Computed values

HSE06 run on Fr2Mn3S4 (Ibam) finished: computed direct band gap = 3.51 eV, computed E_gap with SO coupling = 3.45 eV
HSE06 run on CsLaTiS₄ (P2₁/m) finished: computed direct band gap = 3.26 eV, computed E_gap with SO coupling = 3.21 eV
HSE06 run on Eu₂O₂(CO₃) (Cmcm) finished: computed direct band gap = 3.28 eV
HSE06 run on NaPaN2 (R-3m) finished: computed direct band gap = 3.83 eV
HSE06 run on YAuSnSe₃ (Pnma) finished: computed direct band gap = 1.26 eV, computed E_gap with SO coupling = 0.47 eV, computed direct gap Eg,dir with spin-orbit coupling included = 1.23 eV
HSE06 run on elpasolite Cs2NaYF6 (Fm-3m) finished: computed direct band gap = 9.30 eV, computed E_gap with SO coupling = 9.28 eV
HSE06 run on KBaVF₆ (P3m1) finished: computed direct band gap = 3.68 eV
HSE06 run on HgSnGeO5 (C2/c) finished: computed direct band gap = 2.94 eV, computed E_gap with SO coupling = 2.68 eV, computed direct gap Eg,dir with spin-orbit coupling included = 2.89 eV
HSE06 run on Rb₅AsS₄Cl₂ (Amm2) finished: computed direct band gap = 3.38 eV, computed E_gap with SO coupling = 3.38 eV
HSE06 run on Na₂SbAsSe₄ (C2) finished: computed direct band gap = 1.15 eV
HSE06 run on CsK(ClO₄)₂ (R3̄m) finished: computed direct band gap = 7.89 eV, computed E_gap with SO coupling = 7.87 eV
HSE06 run on Bi₂MgInO₆ (R3) finished: computed direct band gap = 1.12 eV, computed E_gap with SO coupling = 0.85 eV
HSE06 run on K₂AgU₃S₈ (Cm) finished: computed direct band gap = 1.01 eV
HSE06 run on C2H10CdCl4N2 (P21/c) finished: computed direct band gap = 4.91 eV, computed E_gap with SO coupling = 4.74 eV
HSE06 run on C₄H₄N₆S₂ (C2/c) finished: computed direct band gap = 4.76 eV, computed E_gap with SO coupling = 4.72 eV
B3LYP run on cubic gallium(III) nitride finished: computed direct band gap = 3.22 eV [experimental value: band gap 3.27 eV (sphalerite)]
HSE06 run on Ge₃SiO₈ (P3₂21) finished: computed direct band gap = 5.89 eV, computed E_gap with SO coupling = 5.86 eV, ρ = 3.76 g cm⁻³, energy relative to competing phases = 17 meV per atom
HSE06 run on BaY₂S₄ (Cmcm) finished: computed direct band gap = 2.45 eV, computed E_gap with SO coupling = 2.17 eV
HSE06 run on NaCaBe₂(BO₃)₂F (Cc) finished: computed direct band gap = 7.31 eV, computed E_gap with SO coupling = 7.02 eV
HSE06 run on C₁₁H₁₇N₅O (P1̄) finished: computed direct band gap = 6.27 eV, computed E_gap with SO coupling = 6.25 eV
r²SCAN run on Be₅Sb₂Te₄ (I4₁/amd) finished: computed direct band gap = 1.40 eV, computed E_gap with SO coupling = 0.97 eV
HSE06 run on Si₃PF (Cmc2₁) finished: computed direct band gap = 1.63 eV
HSE06+D3 run on MgCr2O4 (Fd-3m) finished: computed direct band gap = 4.79 eV [experimental value: MgCr2O4 (Fd-3m): band gap 3.47 eV (nanostructure, UV-vis absorbance)]
HSE06 run on In₂SiTe (I4̄2d) finished: computed direct band gap = 1.03 eV